DFT results

LaBiS [P4/nmm] by PBEsol + spin-orbit coupling => Drude plasma frequency 4.1 eV, v_F,rms 1.04 ×10⁶ m/s, Allen–Dynes logarithmically averaged phonon energy 10 meV, ħω̄_2 13 meV, product λ⟨ω²⟩ of electron-phonon coupling strength and mean-square phonon energy 32 meV², phonon energy at which the cumulative electron-phonon coupling λ(ω) reaches half its total 12 meV
ZrGe₂ (zirconium digermanide) [Cmcm] by r2SCAN => Drude plasma frequency 3.6 eV, v_F,rms 0.59 ×10⁶ m/s, D(E_F) including both spins 0.25 per eV per atom, electron-phonon coupling strength 0.30, electron–phonon transport coupling constant λ_tr 0.31, phonon energy at which the cumulative transport electron-phonon coupling reaches half its total 21 meV
L10 AgAu by r2SCAN => ω_p (E ∥ a) 8.9 eV, plasma frequency ω_p along c 8.4 eV; vs measured: Au0.5Ag0.5 (alloy, Fm-3m): plasma energy 9.02 eV (film, Drude term of a Drude plus two-critical-point model)
Nb₃Au₂ [I4/mmm] by r2SCAN => Drude plasma frequency 4.3 eV, v_F,rms 0.43 ×10⁶ m/s, D(E_F) including both spins 0.66 per eV per atom, electron-phonon coupling strength 0.49, electron–phonon transport coupling constant λ_tr 0.48, phonon energy at which the cumulative transport electron-phonon coupling reaches half its total 19 meV
SnTa₃S₆ [P6₃/mcm] by PBEsol + spin-orbit coupling => ω_p (E ∥ a) 2.8 eV, plasma frequency ω_p along c 0.62 eV
L21 Ni₂ZnGe by r2SCAN => Drude plasma frequency 7.0 eV, v_F,rms 0.71 ×10⁶ m/s, Allen–Dynes logarithmically averaged phonon energy 10 meV, ħω̄_2 14 meV, product λ⟨ω²⟩ of electron-phonon coupling strength and mean-square phonon energy 110 meV², phonon energy at which the cumulative electron-phonon coupling λ(ω) reaches half its total 11 meV
SmPdSb₂ [P4/nmm] by r2SCAN => Drude plasma frequency 4.3 eV, v_F,rms 0.54 ×10⁶ m/s, Allen–Dynes logarithmically averaged phonon energy 8.6 meV, ħω̄_2 11 meV, product λ⟨ω²⟩ of electron-phonon coupling strength and mean-square phonon energy 93 meV², phonon energy at which the cumulative electron-phonon coupling λ(ω) reaches half its total 8.5 meV
SrPdSn₃ [I4mm] by PBEsol + spin-orbit coupling => ω_p (E ∥ a) 4.7 eV, plasma frequency ω_p along c 3.8 eV
Sr3Pd4Ge4 [Immm] by r2SCAN => Drude plasma frequency 3.9 eV, v_F,rms 0.54 ×10⁶ m/s, Allen–Dynes logarithmically averaged phonon energy 9.6 meV, ħω̄_2 13 meV, product λ⟨ω²⟩ of electron-phonon coupling strength and mean-square phonon energy 79 meV², phonon energy at which the cumulative electron-phonon coupling λ(ω) reaches half its total 9.8 meV
Sc₂SbSe [Pmmn] by r2SCAN => Drude plasma frequency 3.3 eV, v_F,rms 0.47 ×10⁶ m/s, D(E_F) including both spins 0.43 per eV per atom, electron-phonon coupling strength 0.21, electron–phonon transport coupling constant λ_tr 0.24, phonon energy at which the cumulative transport electron-phonon coupling reaches half its total 24 meV
SrAu3Ge [P4/nmm] by r2SCAN => Drude plasma frequency 5.2 eV, v_F,rms 0.73 ×10⁶ m/s, Allen–Dynes logarithmically averaged phonon energy 4.0 meV, ħω̄_2 7.4 meV, product λ⟨ω²⟩ of electron-phonon coupling strength and mean-square phonon energy 74 meV², phonon energy at which the cumulative electron-phonon coupling λ(ω) reaches half its total 3.2 meV
CaMg₂Au [Cmcm] by r2SCAN => Drude plasma frequency 4.7 eV, v_F,rms 0.66 ×10⁶ m/s, Allen–Dynes logarithmically averaged phonon energy 14 meV, ħω̄_2 19 meV, product λ⟨ω²⟩ of electron-phonon coupling strength and mean-square phonon energy 88 meV², phonon energy at which the cumulative electron-phonon coupling λ(ω) reaches half its total 17 meV